## glassy As₂₀Ge₂₀Se₃₃Te₂₇
r2SCAN+rVV10 results
remark: a learned potential made the glass; its conductivities tend to be high
Cahill-Pohl minimum thermal conductivity at room temperature: 0.26 W m-1 K-1
Cahill minimum lattice thermal conductivity κ_min at high temperature: 0.26 W m-1 K-1
longitudinal elastic wave speed: 2.26 km s⁻¹
shear wave velocity: 1.23 km s⁻¹

## NaCaCdSb [F4̄3m]
LDA results
mean atomic volume: 24.8 Å³ per atom

## RhPdCuGa [F-43m]
r2SCAN results
density of states at the Fermi energy: 0.19 per eV per atom

## Lu0.75Sc0.25Ag4 [I4/m], random alloy
r2SCAN results
mixing enthalpy: 0.9 meV/atom
symmetric Margules parameter W: 0.023 eV per shared site
crystallographic density D_x: 10.36 g/cm^3
V/V_Vegard − 1: 0.0 %

## TiIrZnAl [F-43m]
HSE06 + SOC results
Seebeck coefficient at zero doping and 600 K with 1/τ(E) ∝ DOS(E): 268 μV/K
Seebeck coefficient at zero doping and 900 K with 1/τ(E) ∝ DOS(E): 127 μV/K

## Nb₂SiC [P6₃/mmc]
v2-sregTM results
near-Fermi-level density of states (DOS, window half-width ≈ 0.2 eV): 0.350 states/eV per atom

## fcc Cu
EAM (force field) results
bulk modulus B: 139 GPa
measured: bulk modulus = 140 GPa (cold-drawn)

## Cs₃Sb₂I₉ [P3̄m1], geometry: r2SCAN-rVV10
B3LYP results
calculated bandgap energy: 2.28 eV
measured: band gap = 2.05 eV (layered perovskite)

## ordered W₀.₅Mo₀.₅O₃ [P6̄]
a learned potential, on slabs that it relaxed and DFT didn't results
Wulff-averaged surface energy from slabs optimized by a machine learning interatomic potential without DFT relaxation: 0.39 J m⁻²
Wulff area fraction of the main facet family from slabs relaxed with a machine-learning potential but not with DFT: 77 %
Wulff shape flatness (MLIP-relaxed slabs, no DFT relaxation): 1
equilibrium morphology elongation (slabs optimised with an ML potential, not with DFT): 2.55
equilibrium morphology sphericity (slabs optimised by ML potential, not by DFT): 0.83

## CrB-type SrSi [Cmcm]
MACE-MPA-0 (machine-learned potential) results
formation energy from the elements: -0.48 eV/atom
measured: formation enthalpy = -103.4 kJ/mol, or -0.5358 eV/atom (powder, 298 K, Knudsen effusion mass spectrometry and weight loss)

## Sc₂AlP [Cmcm]
PBEsol results
remark: without LO-TO splitting
highest Γ-point phonon frequency: 418 cm-1

## TiRuO4 [P21/c]
r2SCAN+U results
maximum on-site magnetic moment: 1.14 μB
μ_0M_s: 0.00 T
energy gain of the FM state over the most stable alternative spin configuration: -104 meV per magnetic atom

## KTl₄I₅ [Immm]
r2SCAN shifted to the HSE06 gap + SOC results
long-wavelength limit of the optical refractive index n_∞: 2.32
ε_inf: 5.38
refractive index n (λ = 589 nm): 2.55
Δn (long-wavelength limit): 0.033
optical birefringence at 589 nm: 0.067
direct-transition absorption onset at α = 1 × 10⁴ cm⁻¹: 2.52 eV

## CuPt₃O₆ [Cmmm]
r2SCAN+U results
N(E_F) with SOC: 0.17 per eV per atom

## Cs2CaZrO4 [Pbcm], no spin
r2SCAN+rVV10 results
crystallographic density D_x: 5.49 g/cm^3
atomization energy per atom: 5.42 eV/atom

## ZnRh₂Se₄ [Fd3̄m], zinc-on-rhodium antisite (Zn_Rh)
r2SCAN with HSE06 band edges results
remark: further charges may be stable
no. of unpaired electrons for defect charge 0: 1
no. of unpaired electrons for defect charge -1: 0.00

## ScCu₅Sn₂ [P4/mmm]
r2SCAN results
remark: metallic, and in good metals electrons carry most of the heat
ratio of bulk to shear moduli (K/G): 3.20
longitudinal speed of sound: 4.43 km s⁻¹
v_t: 2.08 km s⁻¹
Debye-averaged speed of sound: 2.34 km s⁻¹
Debye temp.: 281 K
minimum phonon thermal conductivity: 0.77 W m-1 K-1

## TlIn₂CrCl₆ [P2₁/c]
r2SCAN+U+rVV10 results
average partial charge on thallium by Bader partitioning: 0.72 e
average partial charge on indium by Bader partitioning: 0.82 e
average partial charge on chromium by Bader partitioning: 1.66 e
average partial charge on chlorine by Bader partitioning: -0.67 e

## MnNpF6 [Fm-3m]
r2SCAN+U results
mean atomic volume: 19.5 Å³ per atom

## PdP₂ [Pa3̄], T = 300 K
r2SCAN results
median mean free path (MFP) of heat-conducting phonons: 200 nm
median group velocity of heat-carrying phonons: 3.6 km s⁻¹
median τ_ph (heat carriers): 48 ps

## Rb₂BeF₄ [Pnma]
r2SCAN results
C11: 56.7 GPa
C12: 23.0 GPa
C13: 23.8 GPa
C22: 53.2 GPa
C23: 18.8 GPa
C33: 51.8 GPa

## BeCoSi₂O₆ [Ibam]
r2SCAN+U results
V_zz at the Be nucleus: -0.06 ×10²¹ V/m²
asymmetry parameter η of the Be EFG tensor: 0.15
modulus of the beryllium nuclear quadrupole coupling e²Qq/h: 0.076 MHz
highest Be NQR frequency: 0.038 MHz
V_zz at the Co nucleus: -8.95 ×10²¹ V/m²
asymmetry parameter η of the Co EFG tensor: 0.09

## GdCrB₄ [Pbam], hydrogen interstitial (Hᵢ)
r2SCAN results
interstitial hydrogen binding energy: -0.91 eV
partial atomic volume of a single added H atom: 1.6 Å^3
change in total cell magnetisation on addition of one hydrogen atom: 0.07 μB

## ordered Cd₀.₅Zn₀.₅Se [Pmn2₁], (110) facet, terminated by CdZnSe₂ over CdZnSe₂, from the bulk band edges
HSE06 results
surface electron affinity: 4.34 eV